Simulation summary

orthorhombic Mo3Al2Si4 (C222), spin-orbit: if heavy by DFT (r2SCAN) → Allen-Dynes logarithmic average frequency ω_ln (r2SCAN, any SOC correction included) 29.3 meV, London magnetic penetration depth of the defect-free crystal (r2SCAN plus any SOC correction) 96 nm, ξ_clean (r²SCAN, incl. spin-orbit coupling correction, if any) 567 nm, λ_ep⟨(ħω)²⟩ in r²SCAN, including any correction for spin–orbit coupling 420 meV²
tetragonal KInTe2 (I-4m2) by TPSS → E_form -0.67 eV atom⁻¹
monoclinic FeVO3 (P21/c) by r2SCAN+U → convex hull distance ΔE_hull 34 meV atom⁻¹, crystal density 4.81 g/cm3
tetragonal TaNi14Cu (P4/mmm) by DFT (r2SCAN) → net magnetic moment μ 0.46 μB per atom
monoclinic Ag2SiSe3 (P21/c), promethium atom occupying a silver lattice site, site multiplicity 4, Wyckoff letter e, coordinates 0.27 0.54 0.76 by r2SCAN with HSE06 band edges (remark: further charges may be stable; 4f levels left out) → transition level ε(0/2+) measured from the VBM 1.43 eV, transition level ε(0/2+) measured down from the CBM 0.25 eV
tetragonal La8Al (I4/mmm) by DFT (r2SCAN) → hyperbolic spectral bandwidth Δ(ħω) 0.00 eV, mean imaginary dielectric constant ε₂ due to interband transitions at wavelengths of 800 to 2500 nm 62
rhombohedral Hf2V3W (R-3m) by DFT (r2SCAN) → main component V_zz of the EFG tensor at Hf 9.87 ×10²¹ V/m², asymmetry parameter η of the Hf EFG tensor 0.04, magnitude of the Hf quadrupole coupling constant 804 MHz, highest Hf NQR frequency 172 MHz, main component V_zz of the EFG tensor at V 1.34 ×10²¹ V/m², asymmetry parameter η of the V EFG tensor 0.29
1L-CaI2/1L-WTe2 by r2SCAN+rVV10 → E_b 11.0 meV/Å^2, interlayer distance 3.92 Å, interface dipole barrier -0.0633 eV
RbNbOI4 (C2) by r2SCAN+rVV10 → effective mass of electrons 1.80 m_0
orthorhombic Zr3WN6 (Iba2) by hybrid DFT (HSE06) → calculated direct band gap 2.38 eV, calculated electronic band gap E_g with SOC included 2.35 eV
rhombohedral CaBiTi(PO4)3 (R3c) by DFT (r2SCAN) → convex hull distance ΔE_hull 93 meV atom⁻¹, E_coh per atom 5.52 eV atom⁻¹, crystal density 4.04 g/cm3, ΔH_f (incl. SOC) -2.525 eV atom⁻¹
hexagonal UPd2Al3 (P6/mmm) by r2SCAN, from the Fermi surface → average Drude plasma frequency 3.82 eV; vs lab value: plasma energy = 5.46 eV (Optical reflectivity)
tetragonal Pd2AuZn4 (I4/mmm) by DFT (r2SCAN) → Drude plasma energy ħΩ_p 6.00 eV, root mean square (RMS) electron velocity on the Fermi surface 8.83 ×10⁵ m/s, resistivity–mean free path product (ρλ) 12.9 ×10⁻¹⁶ Ω m², minimum plasma energy ħω_p 4.75 eV, largest principal plasma frequency 6.53 eV, resistivity scaling figure of merit ρλ for the best axis 11.2 ×10⁻¹⁶ Ω m²
tetragonal LaRh2GeSi (I4mm) by DFT (r2SCAN) → shortest Rh–Si bond length 2.38 Å, shortest Rh–Ge bond length 2.49 Å, shortest La–Ge bond length 3.22 Å
tetragonal V2Fe (I4/mmm), in the V2Ru lattice by DFT (PBEsol) → elastic modulus C12 114.5 GPa, elastic modulus C13 77.01 GPa, elastic modulus C33 250.3 GPa, elastic modulus C44 71.96 GPa, max. atomic spin moment m_s 0.958 μ_B, ν_VRH 0.289
monoclinic GaGeO3 (P21/c) by DFT (r2SCAN) → calculated VBM–CBM gap 2.97 eV
tetragonal Ti2MnPt2CuIn2 (P-4m2) by DFT (PBEsol) → crystal density 11.17 g/cm3, ⟨d_NN⟩ 2.695 Å, cell length a 4.407 Å, c-axis lattice parameter 6.383 Å, mean distance between the indium site and the 8 closest atoms 2.721 Å
rhombohedral MnTi3(PO4)6 (R3) by r2SCAN+U → density of states at the Fermi level 0.25 per eV per atom
tetragonal strontium peroxide (SrO2) (I4/mmm) by DFT (r2SCAN) → ε_s 12.3
orthorhombic V3Mo2Ru (Cmmm) by derived from r2SCAN and from the RPA on formation and cohesion (on r2SCAN's orbitals) → formation energy difference (RPA − DFT) 0.018 eV atom⁻¹
cubic BaSrYSbO6 (F-43m) by DFT (r2SCAN) → crystal density 6.02 g/cm3, signed distance to the hull of all other phases (positive above) 27 meV atom⁻¹, E_coh per atom 5.68 eV atom⁻¹
tetragonal Fe5SiB2 (I4/mcm) by DFT (r2SCAN) → spontaneous magnetization 1.66 T, spin polarization at E_F -38 %; vs lab value: saturation moment per atom = 1.133 μB (tetragonal Cr5B3 type, ceramic, 5 K, SQUID magnetometry)
wurtzite beryllium telluride (P63mc) by r2SCAN+rVV10 → E_form -0.46 eV atom⁻¹
orthorhombic Co3Ga2Ge (Cmmm) by DFT (r2SCAN) → mean atoms-in-molecules (AIM) charge on Co -0.27 e, mean atoms-in-molecules (AIM) charge on Ga 0.37 e, mean atoms-in-molecules (AIM) charge on Ge 0.07 e
orthorhombic ZnSi2O5 (C2221) by DFT (r2SCAN) → crystal density 3.23 g/cm3, signed distance to the hull of all other phases (positive above) 58 meV atom⁻¹, E_coh per atom 5.76 eV atom⁻¹
KYCu2O4 (P4/mmm) by r2SCAN+U → shortest Cu–O bond length 1.93 Å, shortest Y–O bond length 2.39 Å, shortest K–O bond length 2.84 Å
melilite-type Ba2CuGe2O7, (201) facet, outermost layer O, subsurface O, O, O, Ge, Ge and Ba2O, from the bulk band edges by DFT (r2SCAN) → E_vac − E_CBM 4.83 eV
tetragonal Y4RuZn3 (P4/mmm) by DFT (r2SCAN) → CIELAB lightness L* 75, a* coordinate in CIELAB color space 0.00, b* coordinate in CIELAB colour space 4, chroma in the CIE L*a*b* colour space 4
tetragonal K4W3O10 (I4/mmm) by DFT (r2SCAN) → crystal density 6.44 g/cm3, signed distance to the hull of all other phases (positive above) 19 meV atom⁻¹, E_coh per atom 5.61 eV atom⁻¹, total density of states (TDOS) at E_F 0.16 per eV per atom
hexagonal Cs2BO3 (P63/mmc) by DFT (r2SCAN) → calculated direct band gap 1.15 eV
BaIrRhB2 (I-4m2), P substituting for B, 1 in 10 by PET-MAD-S 1.6 (machine-learned potential) → ΔE_sub -1.12 eV
trigonal CsTlThCl6 (P-31c) by r2SCAN+rVV10 → convex hull distance ΔE_hull 89 meV atom⁻¹, E_coh per atom 4.14 eV atom⁻¹, crystal density 4.07 g/cm3, ΔH_f (incl. SOC) -2.188 eV atom⁻¹